[r2SCAN+rVV10] PaY2NaSe6 in R3: Y 4d electron count per atom (filled states) = 1.7, Pa 6d electron count per atom (filled states) = 2.7, Pa 5f electron count per atom (filled states) = 1.7, barycentre of the filled part of the Pa 5f band referenced to the valence band edge E_v = -0.68 eV, Se 4p electron count per atom (filled states) = 4.6, barycentre of the filled part of the Se 4p band referenced to the valence band edge E_v = -1.34 eV
[HSE06] strontium metaniobate (SrNb2O6) in Pbam: theoretical min. direct gap = 4.58 eV, theoretical band gap in the presence of spin-orbit coupling = 4.12 eV; vs expt.: SrNb2O6 (P21/c): band gap = 4.18 eV (powder, UV-vis diffuse reflectance absorption edge)
[r2SCAN+rVV10] ZrAt2Cl in Cmcm: VLT (10 nm film) = 86 %, bandwidth of hyperbolic dispersion = 1.22 eV, average imaginary part of the interband relative permittivity (800–2500 nm) = 0.90
[r2SCAN+rVV10] molybdenum(110)–tantalum(V) nitride (110) interface: equilibrium interfacial distance d_0 = 1.48 Å
[r2SCAN+rVV10 with HSE06 band edges] Pnma yttrium orthoferrite (110)/Cmc2_1 disilicon dinitride oxide (110) interface: valence band offset of YFeO3 with respect to Si2N2O = -0.53 eV, conduction band offset of YFeO3 with respect to Si2N2O = -3.55 eV
[SevenNet-0 (machine-learned potential)] LuLaBaO2 in Pmmn, 2/2 superlattice: E_f = -2.33 eV/atom
[r²SCAN] AlAgMgSe3 in Cm, uniaxial strain ε = -2% along [010]: volume per atom = 25.0 Å³/atom
[r²SCAN] Mn8Zr3Si in Cm: main component V_zz of the EFG tensor at Si = -2.16 ×10²¹ V/m², asymmetry parameter of the electric field gradient at Si = 0.80
[LDA] GaInS2 in P2_1/m: wavenumber of the lowest-lying optical phonon at the Brillouin zone centre (negative if imaginary) = 34.22 cm⁻¹
[r²SCAN] Ga2InMg6 in Immm: In 5s electron count per atom (filled states) = 1.6, In 5s-band center vs. E_F (occupied states) = -5.68 eV, In 5p electron count per atom (filled states) = 3.4, In 5p-band center vs. E_F (occupied states) = -2.60 eV, Ga 4s electron count per atom (filled states) = 1.5, Ga 4s-band center vs. E_F (occupied states) = -6.45 eV
[r²SCAN] PtCoGe2 in P2_1/m: rigidity modulus = 85.2 GPa, E = 219 GPa, negative ratio of transverse to axial strain = 0.28, crystallographic density D_x = 11.4 g/cm³, bulk modulus = 167 GPa, universal anisotropy = 0.40
[r²SCAN] LaVOS2 in C2/m: volume per atom = 17.6 Å³/atom
[r²SCAN] Pd3RhSb2 in Ibam: plasma energy = 3.92 eV, √⟨v_F²⟩ = 5.06 ×10⁵ m/s, λ × ρ_0 = 18.7 ×10⁻¹⁶ Ω m², lowest plasma frequency ω_p = 2.44 eV, ħω_p (max) = 4.52 eV, resistivity scaling figure of merit ρλ for the best axis = 15.0 ×10⁻¹⁶ Ω m²
[r²SCAN] Sn5As4S in I4/mmm: ε_2 at 3 eV excluding the intraband (Drude) term = 15, ε_2 at 5 eV excluding the intraband (Drude) term = 3.2
[MACE-MPA-0 (machine-learned potential)] AuTa in P4/nmm: volume per atom = 17.6 Å³/atom
[r2SCAN shifted to the HSE06 gap] PbFCl-type europium(II) fluoride bromide in P4/nmm: direct optical absorption onset E_onset at 1 μm⁻¹ = 3.43 eV, theoretical offset of the absorption onset above the band gap = 0.15 eV, direct optical absorption onset E_onset at 10 μm⁻¹ = 4.37 eV, α_dir(589 nm) = 0.00 per μm, ideal PCE at 0.5 μm absorber thickness (direct transitions only) = 1.5 %